First-principles data

According to r²SCAN+D4, α-MnMoO4 (C2/m) has a Mn spin moment of 4.05 μB.

At the HSE06 hybrid DFT level, Ga4Mn (Im-3m) shows a Mn spin moment of 2.90 μB. As measured, it has an ordered moment of 0.8 μB (cubic PtHg4 type, for Mn, 1.5 K, neutron powder diffraction).

According to r2SCAN meta-GGA, NaMnF3 (Pnma) has a Mn spin moment of 4.22 μB.